Formula, Symmetry, Method, Result, measured
Au2 Cd1, Immm, GGA-PBEsol, average volume per atom 17.7 Å^3/atom, -
Mg2 Pr1 Rh2 Zn2, P4₂/mnm, r²SCAN, density ρ 6.99 g/cm3; energy relative to competing phases 50 meV/atom; electronic density of states at the Fermi level N(EF) 0.44 per eV per atom, -
Cu1 Mg1 Sn1, P4/nmm, r²SCAN, magnetization M 0.00 μB per atom, -
inverse Heusler Mn₂CoGa, -, GGA-PBE, computed band gap 0.00 eV, "band gap 0 eV (metallic, no gap)"